First-principles data

Q: What does r²SCAN+U give for the nickel plutonium oxide Ni$_2$PuO$_6$ in Pnnm?
A: The calculated energy band gap is 0.00 eV.

Task: estimate the HSE06 result for the indium aluminum nitride In$_4$AlN$_5$ in R3m.
Answer: calculated energy band gap 0.96 eV

Q: What does HSE06 give for the zirconium sulfide Zr$_2$S in P$\bar{3}$m1?
A: The calculated energy band gap is 0.00 eV.

Task: estimate the r²SCAN+rVV10 result for hexagonal Li2O2 in P63/mmc.
Answer: calculated energy band gap 2.81 eV
When it is measured, the optical gap is 3.0 eV (powder, 295 K, UV/Vis diffuse reflectance).

Task: estimate the r²SCAN+D3(BJ)-ATM+SOC result for NaLuPoTe in R3m (1 + 1 superlattice).
Answer: calculated energy band gap 0.73 eV

Q: What does HSE06 give for P$_2$Br$_4$ in P$\bar{1}$?
A: The calculated energy band gap is 2.90 eV.

Task: estimate the AM05 result for the W-Mo-Sn compound WMoSn in I4/mmm.
Answer: calculated energy band gap 0.00 eV

Q: What does HSE06 give for the cesium thallium mercury fluoride CsTlHg$_2$F$_8$ in P2/m?
A: The calculated energy band gap is 3.57 eV.

Task: estimate the G0W0 with spin-orbit coupling result for Hf3GeO8 in I-42m.
Answer: calculated energy band gap 6.90 eV

Q: What does HSE06 give for the rubidium lithium strontium chloride Rb$_2$LiSrCl$_5$ in Cmc2$_1$?
A: The calculated energy band gap is 6.48 eV.

Q: What does HSE06 give for the thallium rhodium oxide Tl$_3$RhO$_3$ in P2$_1$/m?
A: The calculated energy band gap is 0.51 eV.

Q: What does HSE06 give for Pt3Ag in Pmm2?
A: The calculated energy band gap is 0.00 eV.

Task: estimate the HSE06 result for a randomly substituted solid solution of BaSi$_{0.75}$Ge$_{0.25}$O$_3$ in P2$_1$2$_1$2$_1$.
Answer: calculated energy band gap 6.01 eV

Q: What does HSE06 give for ordered CuTe0.25Se0.25S0.5 in I-4?
A: The calculated energy band gap is 0.00 eV.

Task: estimate the HSE06 result for the potassium sodium silver bromide KNa$_2$Ag$_2$Br$_5$ in C2/m.
Answer: calculated energy band gap 3.60 eV

Q: What does HSEsol give for HfZrVN2 in R3m (on the lattice of HfZrNbN2)?
A: The calculated energy band gap is 0.00 eV.

Task: estimate the HSE06 result for Ba2CaCr2F14 in P2/c.
Answer: calculated energy band gap 2.94 eV

Q: What does HSE06 give for Zn$_5$TeSe$_4$ in I$\bar{4}$m2?
A: The calculated energy band gap is 1.99 eV.

Task: estimate the HSE06 result for the cesium beryllium plutonium sulfide CsBePuS$_3$ in P2$_1$/m.
Answer: calculated energy band gap 2.30 eV

Q: What does HSE06 give for the platinum nickel palladium telluride Pt$_2$NiPdTe$_8$ in P$\bar{1}$?
A: The calculated energy band gap is 0.00 eV.

Task: estimate the HSE06 result for W2PtPd3 in Pmm2.
Answer: calculated energy band gap 0.00 eV

Task: estimate the HSE06 result for Sr2O(OH)2 in P-3m1.
Answer: calculated energy band gap 5.06 eV

Task: estimate the r2SCAN result for Pb2Pa2O7 in Cmmm.
Answer: calculated energy band gap 2.37 eV

Task: estimate the CAM-B3LYP result for YSeF in P4/nmm.
Answer: calculated energy band gap 4.75 eV